## trigonal CdIr2Sn2 (P-3m1)
MACE-MPA-0 (machine-learned potential) results
remark: without LO-TO splitting
ω_max(Γ): 176 cm-1

## tetragonal DyNi4P2 (P4_2/mnm)
r2SCAN meta-GGA results
Im ε_inter at ħω = 0.5 eV: 108
Im ε_inter at ħω = 0.75 eV: 51
Im ε_inter at ħω = 1 eV: 29
Im ε_inter at ħω = 1.25 eV: 24
Im ε_inter at ħω = 1.5 eV: 20
Im ε_inter at ħω = 2 eV: 13

## a-Ga24.5In6Zn5.2Si4.4O59.8
r²SCAN+rVV10 results
remark: a learned potential made the glass
average Born effective charge of Ga: 2.91 e
average Born effective charge of In: 3.18 e
average Born effective charge of O: -1.94 e
average Born effective charge of Si: 3.23 e
average Born effective charge of Zn: 2.12 e

## tetragonal LaMg2PtSi (I4mm)
r2SCAN meta-GGA results
elastic stiffness constant C11: 135 GPa
elastic stiffness constant C12: 35.7 GPa
elastic stiffness constant C13: 60.1 GPa
elastic stiffness constant C33: 134 GPa
elastic stiffness constant C44: 31.8 GPa
elastic stiffness constant C66: 41.1 GPa

## anti-ThCr2Si2-type La2BiO2
r2SCAN meta-GGA results
NN La–O separation: 2.37 angstrom
NN La–Bi separation: 3.72 angstrom

## trigonal ZnS (P3m1), under biaxial strain of +1% in the (11-20) plane
MACE-MPA-0 (machine-learned potential) results
mean atomic volume: 20.5 Å³ per atom
lab value: unstrained ZnS (16-layer polytype, P63mc): volume = 19.78 Å³/atom (diffraction)

## MoTeS/MoSSe vdW heterojunction
r²SCAN+rVV10 results
binding energy between the layers: 17.8 meV/Å^2
interlayer distance: 3.44 angstrom
interfacial dipole shift: 0.106 eV

## Cr3Ni12In (P4/mmm)
r2SCAN meta-GGA results
NN Cr–Ni separation: 2.47 angstrom
dNN(Ni–Ni): 2.47 angstrom
NN Ni–In separation: 2.53 angstrom

## orthorhombic Ca3AsN (Pnma), La_Ca defect, 4c lattice site at (0.01, 0.25, 0.04) in reduced coordinates
r²SCAN with HSE06 band edges results
remark: further charges may be stable
unpaired-electron count n_unp at a net charge of +1: 0.00
unpaired-electron count n_unp at a net charge of 0: 1

## CaIrIn4 (Pmma)
r2SCAN meta-GGA results
net spin moment: 0.00 μB/atom

## orthorhombic CaS3 (Aea2)
r2SCAN meta-GGA results
orientationally averaged effective hole mass (harmonic average): 0.693 m₀

## orthorhombic TaCoB2 (Pnma)
r2SCAN meta-GGA results
shear modulus: 194 GPa
elastic modulus (E): 482 GPa
transverse contraction ratio: 0.24
density ρ: 11.6 g cm⁻³
hydrostatic bulk modulus: 314 GPa
universal anisotropy index A^U: 0.21

## orthorhombic ScGaAlN3 (Imm2)
DFT (PBEsol) results
polycrystalline transverse sound velocity: 5.136 km/s
θD from the mean sound velocity: 795.9 K

## orthorhombic FeSiB (Cmcm)
r2SCAN meta-GGA results
density ρ: 5.26 g cm⁻³
energy relative to competing phases: 291 meV atom⁻¹
cohesive energy of the solid: 5.11 eV/atom
N(EF): 0.33 per eV per atom

## orthorhombic Y2Mo3O12 (Pba2), Y_i defect
DD-RSH-CAM results
(2+/3+) level relative to the valence band maximum: 3.93 eV
(2+/3+) level's depth below the conduction band minimum: 3.09 eV

## monoclinic SrHfGeO5 (C2/c), valence-band holes
HSE06+SOC results
(S²σ/τ)_max at T = 300 K: 28 ×10¹⁰ W/(m K² s)
(S²σ/τ)_max at T = 600 K: 37 ×10¹⁰ W/(m K² s)
(S²σ/τ)_max at T = 900 K: 39 ×10¹⁰ W/(m K² s)

## hexagonal RaTiS3 (P6_3/mmc)
r²SCAN+rVV10 results
shear modulus: 17 GPa
elastic modulus (E): 45 GPa

## orthorhombic Sc6Ru5As (Immm)
r2SCAN meta-GGA results
NN Sc–Ru separation: 2.73 angstrom
NN Sc–As separation: 2.84 angstrom

## trigonal LaYPd2Ga2 (P-3m1)
r2SCAN meta-GGA results
formation enthalpy: -0.89 eV/atom

## cubic Na2MoO3(SeO3) (P2_13)
r2SCAN meta-GGA results
energy offset between the first and second valence bands: 0.00 eV

## rhombohedral Cd5Te4S (R3m)
r²SCAN+rVV10 results
shear modulus: 14 GPa
elastic modulus (E): 37 GPa

## EuAu5 (P6/mmm)
r2SCAN meta-GGA results
total DOS at the Fermi energy calculated with SOC: 0.57 per eV per atom

## monoclinic Hf3O3N2 (Cm), C_O defect, 2a site at (0.11, 0, 0.18)
r²SCAN with HSE06 band edges results
remark: further charges may be stable
(2−/4+) level relative to the valence band maximum: 1.92 eV
(2−/4+) level's depth below the conduction band minimum: 2.63 eV

## rhombohedral V2CSb (R-3m)
r2SCAN meta-GGA results
bulk modulus B: 148 GPa

## orthorhombic LiAu5 (Cmmm)
r2SCAN meta-GGA results
real relative permittivity (n² − k²) at 633 nm: -14
dielectric loss factor ε″ at 633 nm wavelength: 7.2

## hexagonal Pr3UO6Cl3 (P6_3/m), for T = 600 K
r2SCAN meta-GGA results
v_median of heat carriers along the axis of largest κ: 1.9 km/s
median lifetime of phonons carrying heat along the best-conducting direction: 1.8 ps

## orthorhombic GeTaS3 (Pnma), (100) slab, top layer Ge, then S
r²SCAN+rVV10 results
outward relaxation of surface Ge atoms relative to the slab center: 0.04 angstrom

## BaSr2Pd (Cmcm), (001) surface, 20.7 Å film
WC results
calculated bandgap energy: 0.00 eV

## LaAgOTe (P4/nmm)
r2SCAN meta-GGA results
maximum directional lattice thermal conductivity at 300 K from the Boltzmann transport equation with r2SCAN: 1.73 W/(m K)

## trigonal NiSnBi2 (P3m1)
r2SCAN meta-GGA results
reflectivity at 589 nm: 53.06 %
refractive index n (λ = 589 nm): 2.600
absorption index k at 589 nm: 3.033
refractive index n (λ = 193 nm): 0.919
absorption index k at 193 nm: 1.781

## monoclinic Rb3Ac2PaTe6 (C2/m)
r²SCAN+rVV10 results
electron occupation of the 4p subshell per rubidium atom: 6.0
centre of gravity of the occupied Rb 4p states with respect to the Fermi energy: -12.77 eV
electron occupation of the 6d subshell per actinium atom: 1.9
electron occupation of the 5f subshell per actinium atom: 0.4
centre of gravity of the occupied Ac 5f states with respect to the Fermi energy: -3.86 eV
electron occupation of the 6d subshell per protactinium atom: 2.1

## Nb3TaMo4 (P4/mmm)
MACE-MPA-0 (machine-learned potential) results
bulk modulus B: 259 GPa